Compound & Symmetry & System & Functional & Remark & Mean atomic volume [Å^3/atom] & experimental value \\
\hline
orthorhombic lead sulfite (PbSO3) & No. 62 & - & DFT-r2SCAN & - & 14.8 & PbSO3 (P21/m): volume = 14.77 Å³/atom (diffraction) \\
hexagonal LiICl2 & No. 194 & - & optB88-vdW & - & 27.3 & - \\
orthorhombic W2RuCo5 & No. 38 & - & PET-OMat-S (machine-learned potential) & - & 12.1 & - \\
tetragonal ErOCl & - & - & DFT-PBEsol & - & 16.0 & - \\
orthorhombic Cs2CuF4 & No. 64 & - & DFT-r2SCAN & - & 19.5 & - \\
Pd3Au2Mg & Cmmm & - & EAM (force field) & doubtful: it relaxed to a cell whose proportions differ from the given one's by over 8% & 16.4 & - \\
black P & Cmce & - & r2SCAN+rVV10 & - & 19.7 & volume = 19.03 Å³/atom (293 K, diffraction) \\
cubic GaSi5 & No. 223 & - & DFT-r2SCAN & - & 22.8 & - \\
monoclinic Fe2Pt3Pd2 & No. 12 & - & MACE-MPA-0 (machine-learned potential) & - & 14.7 & - \\
GeS2 & Ibam & - & HSE06+D3 & - & 24.7 & GeS2 (I-42d): volume = 22.88 Å³/atom (diffraction) \\
cubic CrMn2Zn & No. 225 & - & DFT-r2SCAN & - & 14.2 & - \\
orthorhombic Be2PN3 & No. 36 & - & PET-OMAD-S (machine-learned potential) & - & 7.8 & - \\
hexagonal MgNiO2 & No. 187 & - & DFT-PBEsol & doubtful & 10.4 & - \\
hexagonal Ta3CN2 & No. 189 & - & PET-OMAD-S (machine-learned potential) & - & 10.8 & - \\
tetragonal CrCoCuIn & No. 129 & superlattice period 1 + 1 & DFT-r2SCAN & doubtful: it relaxed to a cell whose proportions differ from the given one's by over 8% & 14.2 & - \\
monoclinic Sr2GaGe6 & No. 12 & - & DFT-r2SCAN & - & 23.0 & - \\
Pb5HgSe3Te3 & P3m1 & - & PET-MAD-S 1.6 (machine-learned potential) & - & 31.3 & - \\
tetragonal Co2NiGa & No. 123 & spin-parallel state & DFT-r2SCAN & - & 11.4 & - \\
Heusler CeAu2In & - & - & DFT-PBEsol & - & 21.4 & volume = 22.28 Å³/atom (diffraction) \\
orthorhombic Mo5InB5 & No. 65 & - & DFT-r2SCAN & - & 11.6 & - \\
tetragonal NiPd4Cu3 & No. 123 & - & DFT-r2SCAN & - & 13.2 & - \\
Au4InGaSn2 & Imma & - & DFT-r2SCAN & - & 22.0 & - \\
tetragonal bismuth oxybromide & No. 129 & biaxially strained by -4.5% in the (001) plane & HSE06+D3 & - & 20.8 & unstrained BiOBr (P4/nmm): volume = 20.64 Å³/atom (diffraction) \\
CaZn2P2 & P-3m1 & - & DFT-r2SCAN & - & 19.0 & volume = 19.31 Å³/atom (diffraction) \\